Simulation summary

When tetragonal Ca1 Cl6 Mg1 Mn1 (P4_2nm, tetragonal) is calculated with r²SCAN+U, the volume is 24.3 Å³ per atom.
We ran DFT-r2SCAN on tetragonal Cu1 Si3 Sr1 (I4mm, tetragonal) and found that its volume is 17.9 Å³ per atom.
When monoclinic Fe1 Ga3 Sc3 (C2/m, monoclinic) is calculated with DFT-r2SCAN, the volume is 18.6 Å³ per atom.
When tetragonal B1 Ga3 Sb4 (P-4m2, tetragonal) is calculated with DFT-r2SCAN, the volume is 25.9 Å³ per atom.
We ran r²SCAN+U on Rb4U3PuO12 (C2/m) and found that its volume is 16.4 Å³ per atom.
Measurements on S1 Tl2 (R3) find a volume of 28.91 Å³/atom (diffraction). When hexagonal S1 Tl2 (P6_3/mmc, hexagonal) is calculated with HSE06+D3, the volume is 29.2 Å³ per atom.
We ran DFT-r2SCAN on orthorhombic Cd1 O3 Zn2 (Imm2, orthorhombic) and found that its volume is 13.1 Å³ per atom.
When MoH3F3 (R3m) (at 8 GPa) is calculated with HSE06+D3, the volume is 7.7 Å³ per atom.
We ran DFT-r2SCAN on orthorhombic B4 Ta3 W1 (Amm2, orthorhombic) and found that its volume is 11.0 Å³ per atom.
We ran DFT-r2SCAN on orthorhombic Cu6 S4 Se4 Sn1 W1 (Imm2, orthorhombic) and found that its volume is 21.1 Å³ per atom.
We ran SevenNet-l3i5+D3(BJ) (machine-learned potential) on BiInS3 (Cm) and found that its volume is 23.4 Å³ per atom.
When orthorhombic ordered AuAl0.5In0.5S2 (P222_1, orthorhombic) is calculated with PET-MAD-S 1.6 (machine-learned potential), the volume is 22.7 Å³ per atom.